Computed values

ThBr2Cl2 in C2/m / HSE06 hybrid DFT / calculated band gap E$_{g}$ 4.86 eV
Zn4SeO3 in P-43m / DFT (PBEsol) / calculated band gap E$_{g}$ 0.00 eV
CaMg$_{2}$Bi$_{2}$ intermetallic in No. 164 / HSE06@PBE / calculated band gap E$_{g}$ 1.17 eV
mercury oxide (HgO) in No. 148 / r²SCAN+rVV10 / calculated band gap E$_{g}$ 1.36 eV; vs measured: HgO (Pnma): band gap 2.19 eV (powder, photoconductivity)
rocksalt TiN in No. 225, biaxially strained by +1% in the (110) plane, cell otherwise fixed / DFT (PBEsol) / calculated band gap E$_{g}$ 0.00 eV; vs measured: unstrained TiN (rock-salt (B1), Fm-3m): band gap 0 eV (a metal, no gap)
beta-SrCN$_{2}$ in No. 166 / DFT (PBE) / calculated band gap E$_{g}$ 3.22 eV
ordered Sr$_{0.5}$Ca$_{0.5}$O in No. 166 / DD-r²SCANH with spin-orbit coupling / calculated band gap E$_{g}$ 6.27 eV
ZrCuZn in P4122 / r2SCAN meta-GGA / calculated band gap E$_{g}$ 0.00 eV